Computed values

Calculations on MoTe6O6F30 in P-1 with r²SCAN+D4 yield a volumetric mass density of 4.29 g/cm^3 and an E_compound − E_competing phases of 15 meV atom⁻¹.
Calculations on Mg5SSe4 in I4/mmm (+0.75% biaxial strain in the (001) plane) with BLYP yield a strain-induced change in total energy of 0.891 meV atom⁻¹ and an avg. in-plane stress (+ = tension) of 0.852 GPa.
With r²SCAN+rVV10, we obtain for RaAlInTe4 in I222 (+1.2% uniaxial strain along [100]) a strain-induced change in total energy of 0.828 meV atom⁻¹ and an applied uniaxial stress (σ > 0 for tension) of 0.588 GPa.
Calculations on triclinic C14H36Cd2Cl8N6 in P-1 with r²SCAN+rVV10 yield a zz component of the Cd electric-field-gradient tensor in its principal axis system of 5.29 ×10²¹ V/m² and a η of the EFG at Cd of 0.34.
With r2SCAN, we obtain for Te_{Se} (site 3 of 6) in triclinic LiGeSe2 in P-1 (1 in 24) a calculated largest spacing between adjacent energy levels near the Fermi level of 1.286 eV and a calculated HOMO-LUMO energy gap ΔE_HL of 1.286 eV. Experiment gives undoped LiGeSe2 (P-1) a band gap of 2.08 eV (UV-visible-NIR diffuse reflectance).
Calculations on orthorhombic NiCuBiO4 in Imma with r²SCAN+U yield a ρλ along the worst axis of 666 ×10⁻¹⁶ Ω m².
With r2SCAN, we obtain for RbSr2SbO5 in Immm an E above hull of 0.0 meV atom⁻¹, an atomization energy per atom of 4.74 eV/atom, a volumetric mass density of 5.31 g/cm^3 and an energy of formation including the spin-orbit interaction of -2.392 eV/atom.
Calculations on hexagonal Mg3LaP3 in P6_3/mmc with r2SCAN yield an average QTAIM atomic volume of La of 21.9 Å^3, an average QTAIM atomic volume of Mg of 6.9 Å^3 and an average QTAIM atomic volume of P of 40.8 Å^3.
Calculations on Cu3TaSe2S2 in Cmm2 with HSE06+D3 yield a magnetic moment of 0.00 μ_B/atom.
Calculations on chalcopyrite CdGeP2 in I-42d with the relaxation of a second structure type (r²SCAN) yield a DFT bandgap difference (α-NaFeO2 type minus original structure) of -1.25 eV and a relative volume change on going to the α-NaFeO2-type phase of -17.9 %.
With HSE06 + SOC, we obtain for conduction electrons in trigonal CaSb4Te7 in P-3m1 a thermoelectric power (TEP) at 900 K with doping of 1e+19 per cubic centimetre of -115 μV K⁻¹ and a thermoelectric power (TEP) at 900 K with doping of 1e+20 per cubic centimetre of -88 μV K⁻¹.
With HSE06, we obtain for hexagonal AlCsPH in P6_3mc a calculated band gap of 2.56 eV.